Calculated properties

In the lab, O5 Pb2 W1 (C2/c) shows a band gap of 3.4 eV (powder, UV/Vis reflectance edge). At the HSE06 level, O5 Pb2 W1 (space group #12) shows a calculated Eg^dir of 4.41 eV, a volumetric mass density of 7.70 g/cc and a formation energy with respect to competing phases of -7 meV/atom.
At the HSE06 level, Bi1 O7 Y3 (space group #62) shows a calculated Eg^dir of 3.17 eV.
At the HSE06 level, Bi1 Ca2 Eu1 Na3 Sb2 (space group #38) shows a calculated Eg^dir of 1.09 eV.
According to HSE06, Au2 Ba1 Te2 (space group #62) has a calculated Eg^dir of 0.84 eV, a bandgap calculated with spin–orbit coupling (SOC) of 0.67 eV and a calculated SOC-corrected minimum direct gap of 0.67 eV.
According to HSE06, Cl10 Cs3 N1 Re2 (space group #139) has a calculated Eg^dir of 2.18 eV.
According to HSE06, As1 Ba1 Cd2 P1 (space group #156) has a calculated Eg^dir of 1.20 eV and a bandgap calculated with spin–orbit coupling (SOC) of 1.14 eV.
At the GW (G0W0@r²SCAN) level, Hg2 Mg1 Te3 (space group #9) shows a calculated Eg^dir of 1.21 eV, a Z(VBM) of 0.75, a QP renormalization factor Z_CBM of 0.77, a bandgap calculated with spin–orbit coupling (SOC) of 0.97 eV and a calculated SOC-corrected minimum direct gap of 0.97 eV.
At the r2SCAN level, BaGeMoO6 (space group P312) shows a calculated Eg^dir of 2.05 eV.
At the HSE06 level, C16H13Br2NO (space group P21/m) shows a calculated Eg^dir of 2.93 eV and a bandgap calculated with spin–orbit coupling (SOC) of 2.93 eV.
At the r2SCAN level, O6 Pd1 Se2 (space group #14) shows a calculated Eg^dir of 1.77 eV.
At the GW (G0W0@r²SCAN) level, As4 Cd1 In2 Si1 (space group #121) shows a calculated Eg^dir of 1.00 eV, a Z(VBM) of 0.75, a QP renormalization factor Z_CBM of 0.77, a bandgap calculated with spin–orbit coupling (SOC) of 0.92 eV and a calculated SOC-corrected minimum direct gap of 0.92 eV.
At the HSE06 level, C₁₈H₂₆K₂N₂O₄S₄ (space group #2) shows a calculated Eg^dir of 3.85 eV and a bandgap calculated with spin–orbit coupling (SOC) of 3.85 eV.
According to r²SCAN+rVV10, La2Se2S (space group Ibam) has a calculated Eg^dir of 0.59 eV.
Experimentally, Cu2ZnGeS4 (I-4) has a band gap of 2.07 eV (300 K, optical transmission). According to HISS, kesterite Cu₂ZnGeS₄ (at the r²SCAN equilibrium geometry) has a calculated Eg^dir of 2.45 eV.
According to HSE06, Cr1 F3 (space group #127) has a calculated Eg^dir of 5.07 eV.
At the HSE06 level, Ba2 O8 Ru3 (space group #12) shows a calculated Eg^dir of 1.95 eV.
According to HSE06, Er1 Li3 Te6 Y2 (space group #12) (remark: 4f levels left out) has a calculated Eg^dir of 2.25 eV, a bandgap calculated with spin–orbit coupling (SOC) of 1.31 eV and a calculated SOC-corrected minimum direct gap of 2.13 eV.
At the r²SCAN+rVV10 level, Ag4 Cl2 Te1 (space group #9) shows a calculated Eg^dir of 1.64 eV and a bandgap calculated with spin–orbit coupling (SOC) of 1.37 eV.
As measured, Si3N4 (cubic spinel, Fd-3m) has a band gap of 4.8 eV (powder, soft X-ray absorption and emission spectroscopy). At the HSE06 level, willemite-II Si₃N₄ (space group #220) shows a calculated Eg^dir of 5.71 eV.
According to HSE06, Ce1 Cs2 Se4 Tl1 (space group #10) has a calculated Eg^dir of 0.66 eV.
According to HSE06, Li3CuF6 (space group R-3) has a calculated Eg^dir of 4.11 eV.
At the HSE06 level, gamma-NH₄I shows a calculated Eg^dir of 4.70 eV, a bandgap calculated with spin–orbit coupling (SOC) of 4.56 eV and a calculated SOC-corrected minimum direct gap of 4.56 eV.
According to HSE06, C₁₃H₁₃N₃OS (space group #4) has a calculated Eg^dir of 2.93 eV and a bandgap calculated with spin–orbit coupling (SOC) of 2.93 eV.
At the r²SCAN+rVV10 level, Ba2 Hf1 S4 (space group #139) shows a calculated Eg^dir of 1.27 eV and a bandgap calculated with spin–orbit coupling (SOC) of 1.13 eV.